[r2SCAN+rVV10] NaTl3Th2Te6 (C2/m): volume = 36.1 Å³ per atom
[r2SCAN] Zr4AuGa3 (Pmm2): states at the Fermi level = 0.79 per eV per atom
[r2SCAN] trigonal WMoCr (P3m1, trigonal): mean interband ε2 from 800 to 2500 nm = 43
[r2SCAN] SrSiO3 (P-1): thermal expansion at 300 K (a) = 6.8 ppm/K, thermal expansion at 300 K (b) = 5.8 ppm/K, thermal expansion at 300 K (c) = 13.0 ppm/K
[HSE06+D3] Ge3Se5F2 (P21): formation energy = -0.81 eV per atom
[r2SCAN] tetragonal EuPt2H6 (P4/mmm, tetragonal): unscreened plasma energy of free electrons = 5.53 eV, least unscreened plasma energy over polarisations = 5.10 eV, lowest plasmon = 3.06 eV, width of clear window above plasmon = 0.00 eV, plasmonic quality −ε1/ε2 at 633 nm = 3.1, sunlight absorbed by an opaque piece = 20 %
[r2SCAN+rVV10] Ba3SeS2 (Immm): rms displacement at 298 K (S, a) = 0.106 Å, rms displacement at 298 K (S, b) = 0.110 Å, rms displacement at 298 K (S, c) = 0.107 Å
[r2SCAN+rVV10] monoclinic C14H11Cl2NO (Cc, monoclinic): nearest neighbours (H–N) = 1.02 Å, nearest neighbours (C–H) = 1.08 Å, nearest neighbours (C–O) = 1.23 Å, nearest neighbours (C–C) = 1.38 Å, nearest neighbours (C–Cl) = 1.73 Å
[r2SCAN with hybrid band edges] interface between amorphous La0.7Lu0.3O1.09N0.27 and 4H-SiC (remark: a learned potential made the glass): hole barrier = 0.497 eV
[r2SCAN] rhombohedral CuZnTi(PO4)3 (R3c, rhombohedral): largest spin moment within a sphere = 1.08 μB, mean spin splitting in the top 1 eV of filled states = 0.009 eV, mean spin splitting in the bottom 1 eV of empty states = 0.004 eV, best other order less best altermagnet = 12 meV per magnetic atom
[N12] orthorhombic tridymite (silicon(IV) oxide) (C2221, orthorhombic), applied [001]–[100] shear of +3.6%: energy relative to the unstrained cell = 1.236 meV/atom, shear stress = 1.077 GPa
[r2SCAN] hexagonal RbBeP (P63/mmc, hexagonal): volume = 22.4 Å³ per atom
[r2SCAN with HSE06 band edges] AlVO4 (P-1), F on O's site, site 2i at 0.25 0.8 0.53, in the growth that favours it most (remark: further charges may be stable): formation energy with Fermi level at valence band top (charge +1) = -1.90 eV, formation energy with Fermi level at valence band top (charge 0) = 0.92 eV
[r2SCAN] hexagonal AgAuIn2O4 (P-6m2, hexagonal): volume = 14.8 Å³ per atom
[r2SCAN] monoclinic Sr2BiGaO6 (P21/c, monoclinic): elastic constant (C44) = 88.2 GPa, elastic constant (C55) = 80.5 GPa, elastic constant (C66) = 56.2 GPa, elastic constant (C15) = 4.5 GPa, elastic constant (C25) = 6.1 GPa, elastic constant (C35) = -10.2 GPa
[r2SCAN+rVV10] trigonal Ba2Sn4Te5S (P-3m1, trigonal): magnetic moment = 0.00 μB per atom
[r2SCAN] orthorhombic Sc2Pt2Zn (Immm, orthorhombic): reflectance (450 nm) = 38 %, reflectance (550 nm) = 44 %, reflectance (633 nm) = 51 %, reflectance (650 nm) = 53 %
[r2SCAN+U] Ca5FeO6 (C2/m): mean Bader basin volume (Ca) = 11.4 Å³, mean Bader basin volume (Fe) = 11.1 Å³, mean Bader basin volume (O) = 15.0 Å³
[r2SCAN] orthorhombic CuRhGeS4 (Imma, orthorhombic): nearest neighbours (Cu–S) = 2.28 Å, nearest neighbours (Rh–S) = 2.36 Å, nearest neighbours (Ge–S) = 2.38 Å
[r2SCAN] Lu4Sc9Si2S11 (P-1): shear modulus = 61 GPa, Young's modulus = 150 GPa
[r2SCAN] hexagonal Sc5Sb3N (P63/mcm, hexagonal): states at the Fermi level = 0.65 per eV per atom
[HSE06] trigonal Ba2PoI2 (P-3m1, trigonal): computed band gap = 3.15 eV
[r2SCAN] α-ThSi2-type lanthanum disilicide: phonon-limited resistivity at 300 K along the best direction = 21.72 μΩ cm
[r2SCAN] orthorhombic InGa2N3 (Cmc21, orthorhombic): strongest infrared line = 517 cm-1, strongest infrared line's intensity = 1674 km/mol, total infrared intensity = 5666 km/mol, highest polar longitudinal frequency = 704 cm-1
[r2SCAN] La3Re2O9 (P-1): elastic constant (C11) = 247 GPa, elastic constant (C12) = 101 GPa, elastic constant (C13) = 107 GPa, elastic constant (C22) = 195 GPa, elastic constant (C23) = 107 GPa, elastic constant (C33) = 230 GPa
[an estimate of Ce³⁺'s light (PBEsol ΔSCF and a learned potential's force constants)] Ca3Al2O6 (I4/mmm), site: Ca1: estimated Stokes shift of Ce³⁺ = 0.22 eV
[r2SCAN+rVV10] orthorhombic LuAu3 (Pmmn, orthorhombic): density of states within about 0.4 eV of the Fermi level = 0.328 states/eV per atom
[r2SCAN] tetragonal Sc4MnRu3 (I4/mmm, tetragonal): plasma frequency = 3.98 eV, rms Fermi velocity = 4.25 ×10⁵ m/s, resistivity times mean free path = 14.4 ×10⁻¹⁶ Ω m², lowest plasma frequency = 3.28 eV, highest plasma frequency = 4.29 eV, resistivity times mean free path along best axis = 12.4 ×10⁻¹⁶ Ω m²
[r2SCAN] hexagonal YCo2 (P6/mmm, hexagonal): log moment slope with log volume = 0.89, hydrostatic bulk modulus = 104 GPa
[r2SCAN] tetragonal Fe8Ni (I4/mmm, tetragonal): magnetic moment = 2.48 μB per atom
[HSE06] tetragonal CdTeMoO6 (P-421m, tetragonal), +2% [110] uniaxial strain: computed smallest direct gap = 4.397 eV; vs experiment: unstrained CdTeMoO6 (tetragonal, P-421m): band gap 3.59 eV
[HSE06] triclinic C7H14ClNS2Sn (P-1, triclinic): computed band gap = 4.55 eV